Calculated properties

Formula & Space group & Method & Result & measured \\
\hline
Zn2MnTe3 & Cc & hybrid DFT (HSE06) & electronic permittivity 6.90; refractive index 2.63; birefringence 0.015; reflectance below the gap 0.201; electronic polarisability 27.6 Å³ per formula unit & - \\
AsS5F & P1 & hybrid DFT (HSE06) & electronic permittivity 4.94; refractive index 2.22; birefringence 0.489; reflectance below the gap 0.144; electronic polarisability 21.6 Å³ per formula unit & - \\
CaMg$_{2}$Se$_{3}$ & #71 & hybrid DFT (HSE06) & electronic permittivity 5.60; refractive index 2.37; birefringence 0.012; reflectance below the gap 0.165; electronic polarisability 19.5 Å³ per formula unit & - \\
AlCu$_{2}$InTe$_{4}$ & #121 & r2SCAN and r2SCAN+rVV10 & electronic permittivity 9.93; ionic permittivity 1.94; refractive index 3.15; birefringence 0.064; reflectance below the gap 0.269; electronic polarisability 40.6 Å³ per formula unit & - \\
AsO$_{5}$Ta & #5 & DFT (r2SCAN) & electronic permittivity 4.11; lowest optical vibration at Γ 78 cm⁻¹; highest vibration at Γ, with the longitudinal shift 1013 cm⁻¹; mean frequency of the polar vibrations 226 cm⁻¹ & - \\
AgF$_{3}$Mg & #62 & hybrid DFT (HSE06) & electronic permittivity 2.45; refractive index 1.56; birefringence 0.004; reflectance below the gap 0.048; electronic polarisability 4.63 Å³ per formula unit & - \\
HfO$_{12}$S$_{3}$Zn & #161 & hybrid DFT (HSE06) & electronic permittivity 2.48; refractive index 1.58; birefringence 0.014; reflectance below the gap 0.050; electronic polarisability 19.6 Å³ per formula unit & - \\
TeO2 & Fdd2 & hybrid DFT (HSE06) & electronic permittivity 4.04; lowest optical vibration at Γ 133 cm⁻¹; highest vibration at Γ, with the longitudinal shift 791 cm⁻¹ & TeO2 (alpha, tetragonal paratellurite, P41212): electronic permittivity = 5.38 (single crystal, along c, 300 K, FT-IR reflectance) \\
BeCuGaSe$_{3}$ & #8 & DFT (r2SCAN) & electronic permittivity 7.68; ionic permittivity 2.31; refractive index 2.77; birefringence 0.077; reflectance below the gap 0.221; electronic polarisability 19.9 Å³ per formula unit & - \\
Al$_{6}$Ca$_{4}$CrO$_{16}$ & #82 & hybrid DFT (HSE06) & electronic permittivity 2.56; refractive index 1.60; birefringence 0.003; reflectance below the gap 0.053; electronic polarisability 32.7 Å³ per formula unit & - \\
Ba$_{3}$O$_{5}$Si & #140 & hybrid DFT (HSE06) & electronic permittivity 3.38; refractive index 1.84; birefringence 0.009; reflectance below the gap 0.087; electronic polarisability 15.9 Å³ per formula unit & - \\
LiClO$_{4}$·H$_{2}$O & #15 & DFT (r2SCAN) & electronic permittivity 2.27; ionic permittivity 3.65; refractive index 1.51; birefringence 0.030; reflectance below the gap 0.041; electronic polarisability 6.44 Å³ per formula unit & - \\
AlGaS$_{3}$ & #36 & hybrid DFT (HSE06) & electronic permittivity 5.42; refractive index 2.33; birefringence 0.335; reflectance below the gap 0.159; electronic polarisability 13.9 Å³ per formula unit & - \\
AlBa$_{2}$GeP & #11 & r2SCAN and r2SCAN+rVV10 & electronic permittivity 13.6; ionic permittivity 9.84; refractive index 3.68; birefringence 1.112; reflectance below the gap 0.328; electronic polarisability 31.2 Å³ per formula unit & - \\
BiLaNi & #216 & DFT (r2SCAN) & electronic permittivity 20.7; ionic permittivity 3.36; refractive index 4.55; birefringence 0.000; reflectance below the gap 0.409; electronic polarisability 15.6 Å³ per formula unit & - \\